DFT results

YScAl [Cmcm, no. 63] by r2SCAN+rVV10 → heat of formation -0.32 eV per atom
Pm-3n W(110) on Pm-3m SrZrO3(110) by r2SCAN+rVV10 with HSE06 band edges (remark: this method failed a lab check: a barrier's change between two metals on one substrate) → ΦBn 1.14 eV, ΦBp 3.71 eV
La2YCd [P4/mmm, no. 123] by HSE12+SOC → mean magnitude of the group velocity on the Fermi surface 2.912 10⁵ m/s
NbCrMnGaC2 [P-6m2, no. 187] by r²SCAN → heat of formation -0.30 eV per atom
MnC4N6 [P42/mnm] by r²SCAN → electron band mass 3.60 m₀
ZnSe (110)/Bi2OS2 (001) heterojunction, fit 2 by r2SCAN+rVV10 with HSE06 band edges → valence-band edge of the film above that of the substrate -0.259 eV, conduction-band edge of the film above that of the substrate 1.14 eV
IrSb2 [P21/c] by HSE06+SOC → undoped electrical conductivity over relaxation time along the best-conducting direction at 600 K 0.010 ×10¹⁸ per Ω m s, undoped electrical conductivity over relaxation time along the best-conducting direction at 900 K 0.24 ×10¹⁸ per Ω m s, second-largest principal value of intrinsic σ/τ at 600 K 0.0062 ×10¹⁸ per Ω m s, second-largest principal value of intrinsic σ/τ at 900 K 0.15 ×10¹⁸ per Ω m s, smallest eigenvalue of the σ/τ tensor at zero doping and 600 K 0.0055 ×10¹⁸ per Ω m s, smallest eigenvalue of the σ/τ tensor at zero doping and 900 K 0.13 ×10¹⁸ per Ω m s
GdCuOSe [P4/nmm, no. 129] by HSE06 → lowest optical-branch frequency at the BZ center (negative for an imaginary mode) 53.87 cm-1
Zr3Al [Pmmn] by PET-MAD-S 1.6 (machine-learned potential) → volume per atom 21.3 Å³/atom; vs measured: Zr3Al (Pm-3m): volume = 21.18 Å³/atom (diffraction)
K4Na2AsP [P-6m2] by r2SCAN+rVV10 shifted to the HSE06 gap → calculated excess of the optical onset over the energy gap 0.22 eV, direct absorption edge (α = 10 μm⁻¹) 2.15 eV, direct optical absorption coefficient α at λ = 589 nm 9.1 per μm, ideal PCE at 0.5 μm absorber thickness (direct transitions only) 24.3 %
NbIrCu [Pnma, no. 62] by r²SCAN → shear elastic modulus 73 GPa, E 199 GPa
Ba8CoNb6O24 [P-3m1, no. 164] by r2SCAN+U → local magnetic moment on Co 2.65 μB